According to HSE06+D3, calomel (HgCl) has a calculated lowest direct band-gap energy E_dir of 4.132 eV and a directionally averaged hole effective mass (harmonic mean) of 1.318 m₀.
At the HSE06 level, tetragonal N1 O1 Sr1 Y1 (P4/mmm) (on the lattice of CaYNO) shows a calculated lowest direct band-gap energy E_dir of 1.150 eV.
At the HSEsol level, rhombohedral Cl3 Si1 (R-3) shows a calculated lowest direct band-gap energy E_dir of 6.493 eV and a median energy of optical transitions of 11.02 eV.
According to HSE06, rhombohedral Br2 Li4 N1 Na1 (R-3m) has a calculated lowest direct band-gap energy E_dir of 2.549 eV.
According to GW (G₀W₀@HSE06), half-Heusler NbRhSn (+1.5% uniaxial strain along [111], other dimensions held) has a calculated lowest direct band-gap energy E_dir of 1.477 eV.
When B1 Be2 F2 O3 Rb1 (R32) is measured, the optical gap is 8.18 eV (UV absorption edge). According to M06-SX, rhombohedral B1 Be2 F2 O3 Rb1 (R32) has a calculated lowest direct band-gap energy E_dir of 8.377 eV.
According to vdW-DF2, Ir4Sb4SeS3 (R3) has a calculated lowest direct band-gap energy E_dir of 1.679 eV.
Experiment gives unstrained SnS (alpha-SnS, orthorhombic Pnma) a smallest direct gap of 1.3 eV (single crystal, 300 K, spectroscopic ellipsometry). At the LMBJ level, beta-SnS (Cmcm) (+2% biaxial strain in the (010) plane) shows a calculated lowest direct band-gap energy E_dir of 1.289 eV.